r²SCAN+rVV10 gives Cu2CrS4 in P-42m (remark: without LO-TO splitting) a highest zone-center phonon of 481 cm-1. PET-OMat-S (machine-learned potential) predicts that LiNbRhIn in F-43m has a lowest optical phonon at the zone centre (negative if imaginary) of 173.5 cm⁻¹. HSE06 hybrid DFT gives nitrogen replacing oxygen paired with a zinc-on-gallium antisite in InGaZnO4 (IGZO) in P2/m (compositionally ordered alloy) a transition level above valence band (-1/-2) of 2.62 eV and a transition level below conduction band (-1/-2) of 0.37 eV. r²SCAN+rVV10 predicts that In3ZrF7 in P1 has a highest phonon frequency of 568 cm-1, a highest longitudinal phonon frequency at gamma of 566 cm-1, a mean phonon frequency of 190 cm-1, a Debye temperature of the mean phonon frequency of 364 K, a widest phonon gap of 98 cm-1 and a zero point energy of 35.3 meV/atom. r2SCAN meta-GGA predicts that Ta2Ru5SiB2 in P4/mbm has an electrons per atom (filled shells, B 2p) of 2.4 and a band centre from the Fermi level (filled shells, B 2p) of -4.78 eV. HSE06 + SOC gives p-type transport in LaMoN3 in C2/c a Seebeck coefficient at 900 K (doping 1e+18 per cm³) of 833 μV/K, a Seebeck coefficient at 900 K (doping 1e+19 per cm³) of 634 μV/K, a Seebeck coefficient at 900 K (doping 1e+20 per cm³) of 436 μV/K and a Seebeck coefficient at 900 K (doping 1e+21 per cm³) of 240 μV/K. r²SCAN+U predicts that RbNpO2(NO3)3 in R-3c has a magnetisation of 0.049 T. r²SCAN+rVV10 gives S2Cl2 (disulfur dichloride) in Fdd2 a gap slope with pressure of -151 meV/GPa, a computed gap slope with log volume of 1.49 eV, a computed least direct gap slope with log volume of 1.37 eV and a hydrostatic bulk modulus of 9.8 GPa. Boltzmann equation in r²SCAN predicts that Li2HfN2 in P-3m1 has a share of the lattice thermal conductivity that is tunnelling between modes at 300 K by the Boltzmann equation in r2SCAN of 2.40 %, a ratio of the best direction's lattice thermal conductivity to the worst's at 300 K by the Boltzmann equation in r2SCAN of 2.39, a lattice thermal conductivity in its worst direction at 300 K by the Boltzmann equation in r2SCAN of 6.80 W/(m K), a mean width of the phonons, as a share of their frequency, at 300 K by the Boltzmann equation in r2SCAN of 1.91 % and a mean lattice thermal conductivity in r2SCAN at 300 K of 13.1 W/(m K). r2SCAN meta-GGA gives Ta14WMo in P4/mmm a wavelength (dip in reflectance) of 570 nm and a reflectance (dip in reflectance) of 42 %. r²SCAN+rVV10 gives K2CdZnCl6 in R-3 a mean Bader basin volume (K) of 21.5 Å³, a mean Bader basin volume (Cd) of 15.4 Å³, a mean Bader basin volume (Zn) of 10.2 Å³ and a mean Bader basin volume (Cl) of 29.6 Å³. rMS-RPBEl gives lanthanum replacing strontium in SrPd2Ga5 in Immm (substituted fraction x = 1/4) (remark: doubtful: it includes the strain energy of another functional's geometry) a substitution energy of -0.86 eV. Boltzmann equation in r²SCAN+rVV10 gives Be6SnTe8 in P-42m (temperature: 300) a mean lattice thermal conductivity at 300 K by the Boltzmann equation in r2SCAN of 9.77 W/(m K), a lattice thermal conductivity in r2SCAN with dispersion forces at 300 K in the worst direction of 6.63 W/(m K), a ratio of the lattice thermal conductivity in r2SCAN with dispersion forces at 300 K in the best direction to that in the worst of 1.7, a mean width of the phonons, as a share of their frequency, in r2SCAN with dispersion forces at 300 K of 0.5 % and a share of the lattice thermal conductivity that is tunnelling between modes at 300 K by the Boltzmann equation in r2SCAN of 1.00 %. r²SCAN+rVV10 gives the (110) surface of LaPSe in Pnma (10.3 Å thick film) a surface ionization energy of 3.93 eV. r²SCAN+rVV10 predicts that PdSeIBr in P-1 has an energy above hull of 33 meV/atom, a cohesive energy of 2.79 eV/atom, a density of 5.90 g/cm³ and a formation energy with spin-orbit coupling of -0.264 eV/atom. r2SCAN meta-GGA predicts that Ni6IrZn in P4/mmm has a shear modulus of 100 GPa, a Young's modulus of 259 GPa, a Poisson ratio of 0.30, a density of 11.2 g/cm³, a hydrostatic bulk modulus of 213 GPa and a universal anisotropy index of 0.88. r2SCAN meta-GGA predicts that LaMgPd2Al in I-4m2 has a shear modulus of 19.1 GPa, a Young's modulus of 53.5 GPa, a Poisson ratio of 0.40, a density of 6.51 g/cm³, a hydrostatic bulk modulus of 87.9 GPa and a universal anisotropy index of 0.11. Buckingham (force field) predicts that anatase titanium dioxide in I4_1/amd (+1.6% (001) biaxial strain) has an energy relative to the unstrained cell of 7.467 meV/atom and a mean in-plane stress, positive in tension of 6.448 GPa. r2SCAN meta-GGA predicts that Hf3Pd3Al2 in P6_3/mcm has a wavelength (dip in reflectance) of 630 nm and a reflectance (dip in reflectance) of 51 %. r2SCAN meta-GGA gives Li2Tl in Cmcm an absorption of a small sphere in water (400 to 700 nm) of 20 μm²/μm³ and an absorption of a small sphere in water (700 to 1350 nm) of 6.6 μm²/μm³. r2SCAN meta-GGA predicts that a substitutional arsenic impurity paired with a substitutional magnesium impurity in C (carbon) in Fd-3m has a transition level above valence band (+1/0) of 1.88 eV and a transition level above valence band (0/-1) of 2.80 eV. r2SCAN meta-GGA predicts that ScZrP in P-62m has an interband ε2 (0.5 eV) of 28, an interband ε2 (0.75 eV) of 19, an interband ε2 (1 eV) of 15, an interband ε2 (1.25 eV) of 19, an interband ε2 (1.5 eV) of 21 and an interband ε2 (2 eV) of 31. r2SCAN meta-GGA gives NdAuSn in P6_3/mmc a shear modulus of 34.7 GPa, a Young's modulus of 90.8 GPa, a Poisson ratio of 0.31, a density of 9.97 g/cm³, a hydrostatic bulk modulus of 73.1 GPa and a universal anisotropy index of 0.35. r2SCAN meta-GGA predicts that CoNiGe in Pnma has a bulk modulus of 178 GPa. r2SCAN meta-GGA predicts that BaIrSn in C2/m has a nearest neighbours (Ir–Sn) of 2.67 Å and a nearest neighbours (Ba–Ir) of 3.00 Å. HSE06+D3 predicts that HgCdTe2 in R3m has a computed least direct gap of 0.69 eV, a computed band gap with spin-orbit coupling of 0.39 eV, a density of 7.05 g/cm³ and an energy above competing phases of 4 meV/atom. SG4 predicts that AuAl in P4/nmm has a volume of 16.4 Å³/atom. Experimentally, unstrained GeTe (rhombohedral ferroelectric, R3m) has a highest zone-centre phonon of 127 cm⁻¹ (Raman scattering). r²SCAN+rVV10 gives gamma-germanium telluride in Pnma (under biaxial strain of +3% in the (001) plane, other dimensions fixed) (remark: without LO-TO splitting) a highest zone-center phonon of 169 cm-1. r2SCAN meta-GGA gives YIr2O6 in P-31m a cohesive energy with spin-orbit coupling of 5.46 eV/atom. WC+SOC gives Au2Cu in I4/mmm a density of states within about 0.2 eV of the Fermi level of 0.278 states/eV per atom and a mean Fermi velocity of 10.15 10⁵ m/s. HSE06 hybrid DFT gives MnZn5 in Cmmm a computed band gap of 0.00 eV. r²SCAN+rVV10 gives SbAsF8 in P2_1/m an electrons per atom (filled shells, As 4p) of 1.3, a band centre from the valence band top (filled shells, As 4p) of -3.45 eV, an electrons per atom (filled shells, F 2p) of 5.6 and a band centre from the valence band top (filled shells, F 2p) of -2.57 eV.